r2SCAN+rVV10 predicts that PbEuI4 [C2/m] has a magnetisation of 0.32 T.
r²SCAN gives Fe6B2P [Immm] a magnetisation of 1.77 T and a spin polarisation at Fermi level of -33 %.
r²SCAN gives YZrZn4 [F-43m] a magnetisation of 0.21 T and a spin polarisation at Fermi level of 47 %.
r2SCAN+U gives CsCo(SeO4)2 [P-1] a magnetisation of 0.24 T.
r2SCAN+rVV10 gives LaYC [Pmmn] a magnetisation of 0.023 T and a spin polarisation at Fermi level of -28 %.
r2SCAN+U gives MnWF6 [R-3] a magnetisation of 0.30 T.
r2SCAN+U gives Mn7O12 [Im-3] a magnetisation of 1.53 T and a spin polarisation at Fermi level of 100 %.
r²SCAN gives MgTiCo4 [F-43m] a magnetisation of 0.79 T and a spin polarisation at Fermi level of -51 %.
r²SCAN gives RhF4 [Fdd2] a magnetisation of 0.19 T.
r²SCAN predicts that CaAg2RhF8 [P2/m] has a magnetisation of 0.070 T and a spin polarisation at Fermi level of -99 %.
r2SCAN+U+rVV10 gives CuGa2Cl8 [P21/c] a magnetisation of 0.042 T.
r²SCAN gives SrIrO3 [C2/c] a magnetisation of 0.19 T and a spin polarisation at Fermi level of -90 %.
r2SCAN+U predicts that Mn3Cr3V2O16 [P1] has a magnetisation of 0.79 T.
r2SCAN+U gives BaNpTiO6 [P-31c] a magnetisation of 0.080 T.
r²SCAN predicts that TaNi4Ir [F-43m] has a magnetisation of 0.27 T and a spin polarisation at Fermi level of -19 %.
r²SCAN predicts that FePt2Zn [I4/mmm] has a magnetisation of 0.82 T and a spin polarisation at Fermi level of -7 %.
r2SCAN+rVV10 gives C11H15CuN3O5 [P-1] a magnetisation of 0.038 T.
r²SCAN gives Sc5Sn2 [C2/c] a magnetisation of 0.14 T and a spin polarisation at Fermi level of -28 %.
r2SCAN+rVV10 predicts that CuH8C10O4F6 [P-1] has a magnetisation of 0.040 T.
r2SCAN+U predicts that NaSrNpCl6 [P-31c] has a magnetisation of 0.17 T.
Experimentally, GdPt2 (Fd-3m) has a net moment of 2.33 μB/atom (roughly, by magnetic measurements). r²SCAN predicts that GdPt2 [Fd-3m] has a magnetisation of 1.47 T and a spin polarisation at Fermi level of 15 %.
r2SCAN+U predicts that LiNp4O12 [P-1] has a magnetisation of 0.044 T.
r2SCAN+U predicts that VO2 [I4/m] has a magnetisation of 0.32 T.
r²SCAN predicts that Ba4EuPt3O12 [C2/m] has a magnetisation of 0.19 T and a spin polarisation at Fermi level of 95 %.